Nitrogen has a first ionization potential of 14.53 eV.

The first ionization potential of oxygen is 13.62 eV.

Fluorine has a first ionization potential of 17.42 eV.

Tables give the first ionization potential of neon as 21.56 eV.

What is the first ionization potential of sodium? It is 5.14 eV.

What is the first ionization potential of magnesium? It is 7.65 eV.

For aluminum, the first ionization potential is 5.99 eV.

Tables give the first ionization potential of silicon as 8.15 eV.

The first ionization potential of phosphorus is 10.49 eV.

In the gas phase, sulfur has a first ionization potential of 10.36 eV as a free atom.